Formula  Symmetry  Functional  Remark  Formation energy [eV per atom]  expt.
ZnMo3Te4  P-1  r2SCANh  -  -0.33  -
double perovskite ScNaCs2Br6  -  r2SCAN+rVV10  -  -2.04  -
tetragonal CdBeGe2P4  I-4  GGA-PBEsol  -  -0.15  -
Hf4CN3  Cmmm  PET-MAD-S 1.6 (machine-learned potential)  -  -1.77  -
cubic GaCo2Y  Fm-3m  r2SCAN meta-GGA  -  -0.13  -
monoclinic ScCl4  C2/m  r2SCAN+rVV10  -  -2.01  -
half-Heusler SnPdZr  -  r2SCAN meta-GGA  -  -0.86  -
tetragonal Mg2Ca2Ba  P4/mbm  r2SCAN meta-GGA  -  -0.03  -
orthorhombic C19H12N2O2  C2221  r2SCAN+rVV10  -  -0.06  -
orthorhombic Ni3Y4Ge  Pmm2  r2SCAN meta-GGA  -  -0.53  -
Ba2ZnSe3  Pnma  r2SCAN+rVV10  -  -1.89  -
Ag8GeS6  Pna21  RPBE  it relaxed far from the starting structure  -0.12  formation enthalpy = -287.9 kJ/mol, or -0.1989 eV/atom (powder, 298 K, EMF with Ag4RbI5 solid electrolyte)
cubic CuAuBa2  Fm-3m  HSE06 hybrid DFT  doubtful: it includes the strain energy of another functional's geometry  -0.31  -
tetragonal Ag2MgCa3  P4/mmm  DFT-LDA  doubtful: it includes the strain energy of another functional's geometry  -0.22  -
tetragonal Au5Sc4Sr  P4/mmm  r2SCAN meta-GGA  -  -0.82  -
cubic UCeTl2O6  Fm-3m  r2SCAN meta-GGA  -  -2.65  -
monoclinic C4H6N2O  C2/c  r2SCAN+rVV10  -  -0.23  -
orthorhombic GaPt2La  Pnma  r2SCAN meta-GGA  -  -1.11  -
rhombohedral Ce2N  R-3m  r2SCAN meta-GGA  -  -1.02  -
CaTcF6  P312  WC  -  -2.87  -
tetragonal Pd2BaO4  I41/a  r2SCAN meta-GGA  -  -1.28  -
tetragonal MgSO4  I-4  HSE06 hybrid DFT  -  -2.02  MgSO4 (Cmcm): formation enthalpy = -1284.9 kJ/mol (298 K)
tetragonal Al2Rh3Mo  P4/mmm  r2SCAN meta-GGA  -  -0.81  -
rhombohedral WTaAgO6  R3  r2SCAN meta-GGA  -  -2.25  -